{"formula": "C12H6BN2O2 (P-1, Z = 2, 173 K, diffraction)", "source": "lab-measured", "cell volume V": "516.8 Å³, or 11.24 Å³ per atom"}
{"formula": "Nd2NCl3 (Pbcn, 24 atoms per cell, single crystal, single-crystal X-ray diffraction)", "source": "lab-measured", "cell volume V": "566.3 Å³, or 23.60 Å³ per atom"}
{"formula": "NaBH6N2 (P21/c, Z = 4, 298 K, diffraction)", "source": "lab-measured", "cell volume V": "367.2 Å³, or 9.18 Å³ per atom"}
{"formula": "Cs2Mo6Cl14 (P-31c, Z = 2)", "source": "lab-measured", "cell volume V": "1175 Å³, or 26.72 Å³ per atom"}
{"formula": "CoS (NiAs type, P63/mmc, Z = 2)", "source": "lab-measured", "cell volume V": "51.51 Å³, or 12.88 Å³ per atom"}
{"formula": "C (graphite α, hexagonal, P63/mmc, 4 atoms per cell, 293 K)", "source": "lab-measured", "cell volume V": "35.18 Å³, or 8.80 Å³ per atom"}
{"formula": "CuFeS2 (α-chalcopyrite, tetragonal, I-42d, Z = 4, powder, X-ray diffraction)", "source": "lab-measured", "cell volume V": "291.5 Å³, or 18.22 Å³ per atom"}
{"formula": "Ba3MgNb2O9 (P-3m1, Z = 1, diffraction)", "source": "lab-measured", "cell volume V": "204.7 Å³, or 13.65 Å³ per atom"}
{"formula": "Co3O4 (Fd-3m, 56 atoms per cell, powder X-ray diffraction)", "source": "lab-measured", "cell volume V": "529.3 Å³, or 9.45 Å³ per atom"}
{"formula": "Bi4Se3 (hexagonal axes, R-3m, R-3m, hexagonal axes, 21 atoms per cell, single crystal, X-ray diffraction)", "source": "lab-measured", "cell volume V": "631.6 Å³, or 30.08 Å³ per atom"}
{"formula": "CaNi3 (trigonal, hexagonal setting, R-3m, hexagonal axes, 36 atoms per cell, powder, X-ray diffraction)", "source": "lab-measured", "cell volume V": "540.4 Å³, or 15.01 Å³ per atom"}